Computed values

With HSE, we obtain for phosphorus incorporated on the silicon sublattice neighboring phosphorus incorporated on the silicon sublattice in beta-Si3N4 (remark: some electrons of P_Si–P_Si(-4) may be the host's own; P_Si–P_Si(-4) may not be converged) a net spin moment (charge -4) of 0 μB.

With r2SCAN+U, we obtain for cobaltaustinite (CaCo(AsO4)(OH)) a volume of 11 Å³ per atom. Experiment gives CaCo(AsO4)(OH) (P212121) a volume of 11.07 Å³/atom (273 K, diffraction).

Calculations on Ag1 Al1 Cu1 Ni1 (Pmmm) with PBEsol+DMFT yield a largest lasting moment of a d shell in the paramagnet of 0.070 μB, a largest instantaneous moment of a d shell of 0.953 μB and a mass enhancement of the quasiparticles of 1.208.

With r²SCAN, we obtain for Au2 Ni1 Zn4 (I4/mmm) a resistivity times mean free path along worst axis of 9.21 ×10⁻¹⁶ Ω m².

Calculations on LaRu4Bi12 (Im-3) with r2SCAN+rVV10 (remark: metallic, and in good metals electrons carry most of the heat) yield a bulk over shear modulus of 2.17, a longitudinal sound speed of 3.56 km/s, a transverse sound speed of 1.90 km/s, a mean sound speed of 2.12 km/s, a Debye temperature of 212 K and a minimum lattice thermal conductivity of 0.46 W/(m K).

With optB88-vdW, we obtain for MnFeCo2Ni8 (Fmm2) a magnetic moment of 1.1 μB per atom.

With r²SCAN, we obtain for Ir1 Lu1 O6 Sr3 (R-3c) a hole mass (in the ab plane) of 4.4 m_e and a hole mass (along c) of 1.0 m_e.

With SCAN+rVV10, we obtain for beta1-Cu3Al (Fm-3m) ((110) biaxial strain, ε = -0.75%) a density of states within about 0.2 eV of the Fermi level of 0.249 states/eV per atom, a mean Fermi velocity of 12.30 10⁵ m/s, an energy relative to the unstrained cell of 2.072 meV/atom and a mean in-plane stress, positive in tension of -2.253 GPa.

Calculations on neutral carbon at an interstitial site in Ag1 Au1 Zr2 (P4/mmm) (pure-element reservoirs, 32-atom supercell) with r²SCAN yield a formation energy of -0.6 eV.

With r²SCAN, we obtain for N3 Sr2 Ta1 (Cmc21) (remark: signs depend on the cell's orientation) a piezoelectric strain coefficient (d15) of 4.3 pC/N, a piezoelectric strain coefficient (d24) of 2.1 pC/N, a piezoelectric strain coefficient (d31) of 6.7 pC/N, a piezoelectric strain coefficient (d32) of 10.5 pC/N and a piezoelectric strain coefficient (d33) of -21.7 pC/N.

With MACE-MPA-0 (machine-learned potential), we obtain for Hf1 Pt1 Si1 (F-43m) a longitudinal speed of sound in a polycrystal of 4.791 km/s, a transverse speed of sound in a polycrystal of 2.307 km/s and an elastic Debye temperature of 290.3 K.

Calculations on MnPS3 (001) covered by ZnCN2 (100) with r2SCAN+rVV10 yield a work of separation of 0.29 J/m², a shortest distance across of 2.52 Å and an interface dipole of 0.90 eV.

With r2SCAN+rVV10, we obtain for CuAsS (R-3m) a reflectance (450 nm) of 25 %, a reflectance (550 nm) of 20 %, a reflectance (633 nm) of 17 % and a reflectance (650 nm) of 19 %.

Calculations on Sb1 Sc1 V1 (Pnma) with r²SCAN yield a density of 5.93 g/cm³.

Calculations on cubic Sr2CdWO6 with r²SCAN yield a highest NQR line (O) of 0.277 MHz.

With HSE, we obtain for Cd7 S1 Te6 (R3m) (under biaxial strain of +1% in the (0001) plane, other dimensions fixed) a calculated smallest direct gap of 1.197 eV, an energy relative to the unstrained cell of 1.560 meV/atom and a mean in-plane stress, positive in tension of 0.923 GPa.

With r²SCAN, we obtain for UMn2 (Fd-3m) a bulk modulus of 68 GPa.

With r²SCAN, we obtain for Cr1 Ni1 S3 Tl1 (P21/m) a magnetisation of 0.11 T and a spin polarisation at Fermi level of 43 %.

With vdW-DF3-opt2, we obtain for spinel HgCr2Se4 a spin moment of Cr of 2.83 μB. In experiments on it, the ordered moment is 3 μB (for Cr, 2 K, saturation magnetization per Cr ion).

With r²SCAN, we obtain for RbK3(SO4)2 (P-3m1) an energy above hull of 49 meV/atom, a cohesive energy of 4.28 eV/atom and a density of 2.69 g/cm³.

Calculations on a (21-30) slab of C1 Sn2 V6 (P-3m1) with GGA-PBEsol yield a surface energy of 1.9 J/m².

With a dielectric-dependent hybrid + SOC, we obtain for a SrZrO3/Pb0.5Ba0.5TiO3 heterostructure, coherently strained to (001)-oriented PrScO3 a hole barrier from the first layer into the second of -1.242 eV, a calculated first layer's gap of 5.876 eV and a calculated second layer's gap of 2.631 eV.

Calculations on Cu8 Ge1 Mg3 (R3m) with r²SCAN yield a mean Bader charge (Mg) of 1.58 e, a mean Bader charge (Cu) of -0.54 e and a mean Bader charge (Ge) of -0.45 e.

With r2SCAN shifted to the HSE06 gap, we obtain for RhSi2O(PO4)3 (P321) an onset of direct absorption at 1 per μm of 4.64 eV, a calculated onset above band gap of 0.26 eV, an onset of direct absorption at 10 per μm of 6.46 eV, a direct absorption at 589 nm of 0.00 per μm and an efficiency of an ideal solar cell 0.5 μm thick by direct absorption of 0.0 %.